Measured properties

| composition | value [kJ/mol], experimental |
|---|---|
| Ca2SiO4 (Pnma, powder, 1698 K): Enthalpy absorbed per mole of Ca2SiO4 when the orthorhombic alpha'H form turns into the hexagonal/trigonal alpha form on heating near 1425 C (positive: alpha lies higher). This is only the last step of the sequence gamma -> alpha'L -> alpha'H -> alpha, not the whole gamma-to-alpha difference | 14.184 |